Calculated properties

## Ni₁₂AlAgCu₂ [No. 2], +3% (010) biaxial strain
r²SCAN results
longest Ag–neighbour distance in the first coordination sphere: 2.624 Å
lattice strain perpendicular to the (010) planes: -3.283 %

## Ca5Pt2Sn5 [C2/m]
r²SCAN results
perceptual lightness L*: 71
colour parameter a*: -1
b* value: -8
CIELAB chroma: 8

## BaRhCd [No. 12]
r²SCAN results
elastic shear modulus: 18 GPa
Young's modulus E: 46 GPa

## Fd-3m NdPt2(110) on R-3c InF3(01-12)
r2SCAN+rVV10 results
remark: this method failed a lab check: work of separation
ideal work of separation: 3.06 J m⁻²

## SrMnGe [No. 129]
HSE06 results
calculated lowest direct bandgap: 0.31 eV

## NbRu₄Al₃ [No. 139]
optB88-vdW results
remark: doubtful: it includes the strain energy of another functional's geometry
energy relative to the P4/mmm ordering: 19.00 meV per atom

## ScAgGa₄ [No. 71]
r²SCAN results
volume-normalised absorption cross-section of a small spherical particle in water over 400–700 nm: 10 μm²/μm³
volume-normalised absorption cross-section of a small spherical particle in water over 700–1350 nm: 3.7 μm²/μm³

## Sc2SnSb [R-3m], on the lattice of Sc2SnAs
mBEEF results
D(E) averaged from about 0.2 eV below to about 0.2 eV above E_F: 0.328 states/eV per atom
Fermi velocity averaged over the Fermi surface: 6.609 10⁵ m/s

## CsTlCl₂ [No. 166]
r2SCAN+rVV10 results
average electron effective mass: 0.52 m₀

## Ca₂NiZn₂P₃ [No. 194]
r²SCAN results
intraband plasma frequency: 2.70 eV
root-mean-square Fermi velocity: 4.48 ×10⁵ m/s
ρ_0 × λ: 35.7 ×10⁻¹⁶ Ω m²
lowest plasma frequency ω_p: 0.25 eV
largest principal value of ω_p: 3.30 eV
figure of merit ρλ along the optimal transport axis: 23.9 ×10⁻¹⁶ Ω m²

## Rb₄Cu₂BiSb [No. 38]
r2SCAN+rVV10 shifted to the HSE06 gap results
index of refraction for a-polarized light (589 nm): 3.58
refractive index n_b at 589 nm: 2.96
refractive index n_c at 589 nm: 3.59

## weberite-type Na₂MgScF₇
r²SCAN results
convex hull distance ΔE_hull: 10 meV per atom
cohesive energy: 4.97 eV/atom
crystallographic density D_x: 2.90 g/cm^3

## ZrTiCS [No. 164]
r²SCAN results
intraband plasma frequency: 2.69 eV
root-mean-square Fermi velocity: 4.78 ×10⁵ m/s
ρ_0 × λ: 34.9 ×10⁻¹⁶ Ω m²
lowest plasma frequency ω_p: 2.04 eV
largest principal value of ω_p: 2.97 eV
figure of merit ρλ along the optimal transport axis: 29.1 ×10⁻¹⁶ Ω m²

## HfZn₂Al₃ [No. 65]
r²SCAN results
elastic stiffness constant C11: 185 GPa
elastic stiffness constant C12: 65.4 GPa
elastic stiffness constant C13: 66.7 GPa
elastic stiffness constant C22: 165 GPa
elastic stiffness constant C23: 77.1 GPa
elastic stiffness constant C33: 177 GPa

## B2 FeAl, +0.8% (111) biaxial strain
PBEsol+DMFT results
calculated band gap: 0.00 eV
measured: unstrained FeAl (Pm-3m): band gap = 0 eV (metallic, no gap)

## monoclinic HfO2 [P21/c], C on O's site next to In on Hf's site
r²SCAN results
lowest energy found relative to the nearest-neighbour configuration for defects 4.6 Å apart in charge state -3: 0.10 eV
lowest energy found relative to the nearest-neighbour configuration for defects 4.92 Å apart in charge state -3: 0.08 eV

## Ag₂HgGeTe₃Se [No. 8]
HSE06 results
calculated lowest direct bandgap: 0.52 eV

## Ba₂GeO₄ [No. 139]
BEEF-vdW results
enthalpy of formation: -2.41 eV/atom

## La₂Cu₆P₅ [No. 139]
r²SCAN results
imaginary dielectric function ε_2 (interband only) at 3 eV: 11
imaginary dielectric function ε_2 (interband only) at 5 eV: 8.6

## Sr₆In₂O [No. 225]
HSE12s results
softest optical mode frequency at q = 0 (negative if unstable): -31.18 cm⁻¹

## Rh₄SnSb [No. 63]
r²SCAN results
crystallographic density D_x: 11.33 g/cm^3
ΔE vs. competing phases: 36 meV per atom
cohesive energy: 4.94 eV/atom
D(E_F): 0.70 per eV per atom

## TiZr₂Ru [No. 139]
PBEsol results
average volume per atom: 18.0 Å3/atom

## emplectite BiCuS₂, F on the S site, 4c (0.38, 0.25, 0.68)
HSE06 results
remark: further charges may be stable
trap level E_t − E_v (+/0): 1.28 eV
trap depth E_c − E_t (+/0): 0.01 eV

## AuInP₂ [No. 12]
r²SCAN results
mean imaginary dielectric constant ε₂ due to interband transitions at wavelengths of 800 to 2500 nm: 18